DFT results

In7AuCa2 (space group P-4m2, no. 115); r2SCAN; hull distance: 93 meV atom⁻¹; E_coh per atom: 2.79 eV/atom; N(EF): 0.20 per eV per atom; unrenormalised electronic heat capacity coefficient: 4.8 mJ/(mol K²); theoretical density: 6.72 g/cm³; energy of formation including the spin-orbit interaction: -0.362 eV/atom
Rh2BaP4 (space group I4/mmm, no. 139); r2SCAN; hull distance: 52 meV atom⁻¹; E_coh per atom: 4.66 eV/atom; N(EF): 0.45 per eV per atom; unrenormalised electronic heat capacity coefficient: 7.42 mJ/(mol K²); theoretical density: 5.85 g/cm³
IrRh (space group I41/amd, no. 141); r2SCAN; hull distance: 0.0 meV atom⁻¹; E_coh per atom: 6.31 eV/atom; N(EF): 1.00 per eV per atom; unrenormalised electronic heat capacity coefficient: 4.72 mJ/(mol K²); theoretical density: 17.59 g/cm³; energy of formation including the spin-orbit interaction: -0.043 eV/atom
Al5Rh4Zr (space group P4/mmm, no. 123); r2SCAN; hull distance: 26 meV atom⁻¹; E_coh per atom: 5.57 eV/atom; N(EF): 0.28 per eV per atom; unrenormalised electronic heat capacity coefficient: 6.6 mJ/(mol K²); theoretical density: 7.39 g/cm³
Rh2BaP2 (space group I4/mmm, no. 139); r2SCAN; superconducting gap Δ: 0.27 meV; spread in the pairing gap Δ: 74 %; London penetration depth λL: 57 nm; coherence length in the superconducting state: 240 nm; γ (with electron-phonon mass enhancement): 11 mJ/(K² mol of formula units); sum of the spin-up and spin-down DOS at the Fermi energy: 0.63 per eV per atom; vs measured: Sommerfeld coefficient = 9.2 mJ/(mol K²) (from 0.5 to 1.0 K, by heat capacity, on single crystals)
Ba2MgAs2 (space group Cmc21); r²SCAN+rVV10; vibrational entropy S_vib at T = 50 K: 30.0 J/(mol K); vibrational entropy S_vib at T = 100 K: 81.5 J/(mol K); vibrational entropy S_vib at T = 200 K: 154.5 J/(mol K); vibrational entropy S_vib at T = 298 K: 201.5 J/(mol K); vibrational entropy S_vib at T = 600 K: 287.0 J/(mol K); vibrational entropy S_vib at T = 1000 K: 350.0 J/(mol K)
Ga3Cu4Sc2 (space group Cmce, no. 64); r2SCAN; hull distance: 67 meV atom⁻¹; E_coh per atom: 3.93 eV/atom; N(EF): 0.51 per eV per atom; unrenormalised electronic heat capacity coefficient: 10.80 mJ/(mol K²); theoretical density: 6.73 g/cm³
Eu2Mo3O10(SeO3)2·H2O (space group P21/m, no. 11); r2SCAN; hull distance: 0.0 meV atom⁻¹; E_coh per atom: 5.00 eV/atom; N(EF): 0.15 per eV per atom; unrenormalised electronic heat capacity coefficient: 9.1 mJ/(mol K²); theoretical density: 4.84 g/cm³
In2AuAg2Co (space group P3m1, no. 156); PBEsol+DMFT; electronic specific-heat coefficient γ: 75.60 mJ/(mol K²)
RhFe5Ta6 (space group Immm, no. 71); r2SCAN; hull distance: 73 meV atom⁻¹; E_coh per atom: 6.48 eV/atom; N(EF): 0.65 per eV per atom; unrenormalised electronic heat capacity coefficient: 18.4 mJ/(mol K²); theoretical density: 13.83 g/cm³; energy of formation including the spin-orbit interaction: -0.118 eV/atom
SnTi3O (space group Pm-3m, no. 221); PBEsol+DMFT; electronic specific-heat coefficient γ: 36.510 mJ/(mol K²)
VSc2ON2 (space group P-3m1, no. 164); harmonic phonons (r²SCAN, with PBEsol+U's Born charges); constant-volume heat capacity at 298 K (r2SCAN, harmonic approximation): 111.6 J/(mol K)
KNaMnO2 (space group Cccm); r²SCAN+U; vibrational entropy S_vib at T = 50 K: 12.0 J/(mol K); vibrational entropy S_vib at T = 100 K: 40.5 J/(mol K); vibrational entropy S_vib at T = 200 K: 94.5 J/(mol K); vibrational entropy S_vib at T = 298 K: 135.5 J/(mol K); vibrational entropy S_vib at T = 600 K: 216.5 J/(mol K); vibrational entropy S_vib at T = 1000 K: 278.5 J/(mol K)
rutile-type ruthenia (RuO2), +1.12% shear strain between [100] and [001]; PBEsol+DMFT; electronic specific-heat coefficient γ: 13.596 mJ/(mol K²); vs measured: RuO2 (P42/mnm): Sommerfeld coefficient = 5.13 mJ/(mol K²) (from 1.1 to 10 K, from the heat capacity, on a single crystal)
Sr3Si5 (space group Fdd2, no. 43); r2SCAN; hull distance: 29 meV atom⁻¹; E_coh per atom: 4.02 eV/atom; N(EF): 0.18 per eV per atom; unrenormalised electronic heat capacity coefficient: 3.44 mJ/(mol K²); theoretical density: 3.27 g/cm³
Ca2NiAl4Sn2 (space group I4/mmm); r2SCAN; hull distance: 21 meV atom⁻¹; E_coh per atom: 3.80 eV/atom; N(EF): 0.34 per eV per atom; unrenormalised electronic heat capacity coefficient: 7.20 mJ/(mol K²); theoretical density: 4.23 g/cm³; energy of formation including the spin-orbit interaction: -0.498 eV/atom